DFT results

According to HSE06 hybrid DFT, tetragonal Na₄CaTeI₄ (I4/mmm, #139) has a calculated band gap of 3.3 eV.

According to AM05, a (001)-oriented surface of orthorhombic Au₆Ag₅In (Immm, #71) (18.2 Å film) has a calculated band gap of 0.0 eV.

According to HSE06 hybrid DFT, Rb2Hg3Te4 (Pbcn) has a calculated band gap of 1.9 eV.

As measured, TmNiSb (F-43m) has a band gap of 0.26 eV (polycrystal, 97% dense, Arrhenius fit of the intrinsic resistivity above 750 K). According to HSE06 hybrid DFT, TmNiSb (F-43m) (remark: 4f levels left out) has a calculated band gap of 0.4 eV.

At the HSE06 hybrid DFT level, monoclinic C₉H₈N₃O₅SV (P2₁/m, #11) shows a calculated band gap of 1.4 eV.

At the r2SCAN meta-GGA level, LaPdAgSn2 (I-4m2) shows a calculated band gap of 0.0 eV.

According to DFT (PBEsol), rhombohedral VCo₃ (R3̄m, #166) has a calculated band gap of 0.0 eV.

When MgWO4 (P2/c) is measured, the band gap is 4.06 eV (wolframite, monoclinic). At the QSGW level, wolframite-type MgWO₄ (on the r2SCAN structure) shows a calculated band gap of 6.5 eV.

At the HSE12s level, orthorhombic CuCoSnSe₄ (Imma, #74) (on the lattice of CuCoSnS4) shows a calculated band gap of 0.7 eV.

According to HSE06 hybrid DFT, LiBiCuSbS4 (Pmn21) has a calculated band gap of 1.9 eV.

At the HSE06 hybrid DFT level, monoclinic MnIrCl₆ (C2, #5) shows a calculated band gap of 0.2 eV.

At the PBEsol0 level, rhombohedral CSi₅ (R32, #155) (+1% biaxial strain in the (0001) plane, other dimensions held) shows a calculated band gap of 1.5 eV.

According to r2SCAN+rVV10, Ni2HfZrS6 (Fdd2) has a calculated band gap of 1.2 eV.

At the DFT-LDA level, orthorhombic CdZn₂SeTe₂ (Imm2, #44) shows a calculated band gap of 0.5 eV.

At the HSE06 hybrid DFT level, cubic Lu₃Sb₅O₁₂ (I4̄3m, #217) shows a calculated band gap of 4.2 eV.

At the HSE06 hybrid DFT level, rhombohedral NaFeF₆ (R3̄, #148) shows a calculated band gap of 3.3 eV.

According to DD-r2SCANH, orthorhombic K₃Br₂Cl (Cmcm, #63) has a calculated band gap of 7.9 eV.

According to HSE06 hybrid DFT, a (100)-oriented surface of tetragonal CaPt₂GeSi (P4/nmm, #129) (6.4 Å film) has a calculated band gap of 0.0 eV.

At the DFT (PBEsol) level, GdCuOSe (P4/nmm) (+0.75% uniaxial strain along [100]) shows a calculated band gap of 1.0 eV.

According to HSE06 hybrid DFT, tetragonal NiCu₂Zn₃ (P4/mmm, #123) has a calculated band gap of 0.0 eV.

At the HSE12s level, a (101̄1)-oriented surface of rhombohedral MgNi₂In₄ (R3̄m, #166) (7.4 Å film) shows a calculated band gap of 0.0 eV.

At the r2SCAN+rVV10 level, monoclinic K₂Tl₂HgBr₆ (C2/m, #12) shows a calculated band gap of 2.2 eV.

According to HSE06 hybrid DFT, tetragonal Li₂CaHfF₈ (I4̄, #82) has a calculated band gap of 9.5 eV.

According to HSE06 hybrid DFT, orthorhombic Na₂PdCl₅ (Cmcm, #63) has a calculated band gap of 0.0 eV.